compound & space group & system & theory & remark & result & measured \\
\hline
Co$_{2}$NiCu$_{3}$Sn$_{2}$ & Pm & [001] axis strained uniaxially by -1% & SOGGA11 & - & density of states N(E) averaged over approximately E$_{F}$ ± 0.2 eV 0.791 states/eV per atom; degree of spin polarisation around E$_{F}$ -30.68 %; maximum spin magnetic moment on a single atom 0.794 Bohr magnetons & - \\
YCo4Ga & F-43m & -3% uniaxial strain along [001] & DFT (PBEsol) & - & density of states N(E) averaged over approximately E$_{F}$ ± 0.2 eV 1.338 states/eV per atom; degree of spin polarisation around E$_{F}$ -57.53 %; maximum spin magnetic moment on a single atom 1.117 Bohr magnetons; elastic strain energy 2.431 meV/atom; uniaxial stress (tension positive) -2.053 GPa & unstrained YCo4Ga (alloy, P6/mmm): ordered moment = 0.7 μB (for Co, 2 K, powder neutron diffraction) \\
TiCo5 & F-43m & - & r2SCAN meta-GGA & doubtful & density of states N(E) averaged over approximately E$_{F}$ ± 0.2 eV 0.998 states/eV per atom; degree of spin polarisation around E$_{F}$ -57.01 %; isotropic shear modulus μ (Hill approximation) 79.40 GPa; VRH-averaged elastic modulus E 207.3 GPa; elastic constant C$_{11}$ 258.4 GPa; elastic constant C$_{12}$ 137.2 GPa & - \\
Ag$_{3}$Ga & Pm-3m & - & HSE06 hybrid DFT & - & density of states N(E) averaged over approximately E$_{F}$ ± 0.2 eV 0.270 states/eV per atom; ⟨v$_{F}$⟩ 13.35 10⁵ m/s & - \\
Ti$_{5}$Co & P4/mmm & - & HSE06 hybrid DFT & doubtful: the cells may be in different spin or electronic states, so their differences needn't come from the stated change & density of states N(E) averaged over approximately E$_{F}$ ± 0.2 eV 0.803 states/eV per atom & - \\
Hf$_{5}$GaN$_{4}$ & I4/m & at 6 gigapascals & WC & - & density of states N(E) averaged over approximately E$_{F}$ ± 0.2 eV 0.305 states/eV per atom & - \\
Sc$_{2}$Ni$_{4}$AlSi$_{3}$ & P-4m2 & +2.25% shear deformation between [110] and [001] & DFT (PBEsol) & - & density of states N(E) averaged over approximately E$_{F}$ ± 0.2 eV 0.574 states/eV per atom; elastic strain energy 1.478 meV/atom; shearing stress (τ) 1.514 GPa & - \\
Sc$_{2}$RuPd & Fm-3m & - & optB86b-vdW & - & density of states N(E) averaged over approximately E$_{F}$ ± 0.2 eV 0.375 states/eV per atom; ⟨v$_{F}$⟩ 4.729 10⁵ m/s; isotropic shear modulus μ (Hill approximation) 54.35 GPa; VRH-averaged elastic modulus E 144.4 GPa; elastic constant C$_{11}$ 208.8 GPa; elastic constant C$_{12}$ 106.3 GPa & - \\
Nb$_{5}$Mo$_{3}$ & P4/mmm & at 4.5 gigapascals & DFT (PBEsol) & - & density of states N(E) averaged over approximately E$_{F}$ ± 0.2 eV 0.697 states/eV per atom & - \\
ScZrZn & P4/nmm & - & HISS & - & density of states N(E) averaged over approximately E$_{F}$ ± 0.2 eV 0.536 states/eV per atom & - \\
CaLaCoGa & F-43m & - & WC & not the ground state & density of states N(E) averaged over approximately E$_{F}$ ± 0.2 eV 0.936 states/eV per atom; ⟨v$_{F}$⟩ 3.247 10⁵ m/s; degree of spin polarisation around E$_{F}$ -10.80 %; maximum spin magnetic moment on a single atom 1.337 Bohr magnetons & - \\
Pd$_{5}$Ge & R32 & - & HSE06 hybrid DFT & - & density of states N(E) averaged over approximately E$_{F}$ ± 0.2 eV 0.481 states/eV per atom & - \\
Ca2Li3Ga & Cm & on the lattice of Ca2Au3Ga & r2SCAN meta-GGA & - & density of states N(E) averaged over approximately E$_{F}$ ± 0.2 eV 0.612 states/eV per atom; intraband plasma frequency ω$_{p}$ (isotropic average) 3.076 eV; orientationally averaged ρλ figure of merit 20.08 10⁻¹⁶ Ω m² & - \\
Ca2ZrS2Se2 & I4/mmm & at 3 GPa & DFT (PBEsol) & - & density of states N(E) averaged over approximately E$_{F}$ ± 0.2 eV 0.130 states/eV per atom & - \\
Y$_{3}$BiTe$_{2}$ & C2/m & - & HSE06 hybrid DFT & - & density of states N(E) averaged over approximately E$_{F}$ ± 0.2 eV 0.433 states/eV per atom & - \\
NbNi$_{4}$ & Imma & - & r2SCAN+rVV10 & - & density of states N(E) averaged over approximately E$_{F}$ ± 0.2 eV 0.502 states/eV per atom & - \\
Ru$_{2}$TaNbN$_{4}$ & P3m1 & - & optB88-vdW & - & density of states N(E) averaged over approximately E$_{F}$ ± 0.2 eV 0.476 states/eV per atom & - \\
TiAl$_{5}$(010) & C2/m & film thickness 12.8 Å & v2-sregTM & - & density of states N(E) averaged over approximately E$_{F}$ ± 0.2 eV 0.558 states/eV per atom & - \\
HfZr$_{2}$STe$_{5}$ & Cm & - & r2SCAN+D3(BJ) & - & density of states N(E) averaged over approximately E$_{F}$ ± 0.2 eV 0.175 states/eV per atom & - \\
Y2TiNiCu2Al3 & Amm2 & - & r2SCAN+rVV10 & - & density of states N(E) averaged over approximately E$_{F}$ ± 0.2 eV 0.824 states/eV per atom & - \\
CaSn$_{2}$Sb & P4/mmm & biaxially strained by -1.5% in the (001) plane & MS-B86bl & - & density of states N(E) averaged over approximately E$_{F}$ ± 0.2 eV 0.495 states/eV per atom; mean in-plane stress σ$_{∥}$ (positive = tensile) -1.330 GPa & - \\
Ta2Pt & I4/mcm & - & HSE06 hybrid DFT & - & density of states N(E) averaged over approximately E$_{F}$ ± 0.2 eV 0.481 states/eV per atom & - \\
AuAg & I4$_{1}$/amd & - & WC & - & density of states N(E) averaged over approximately E$_{F}$ ± 0.2 eV 0.284 states/eV per atom; ⟨v$_{F}$⟩ 11.62 10⁵ m/s & - \\
Ta3CrRu4 & Im-3m & on the lattice of V3CrRu4 & DFT (PBEsol) & - & density of states N(E) averaged over approximately E$_{F}$ ± 0.2 eV 0.661 states/eV per atom; degree of spin polarisation around E$_{F}$ 32.03 %; maximum spin magnetic moment on a single atom 2.677 Bohr magnetons & - \\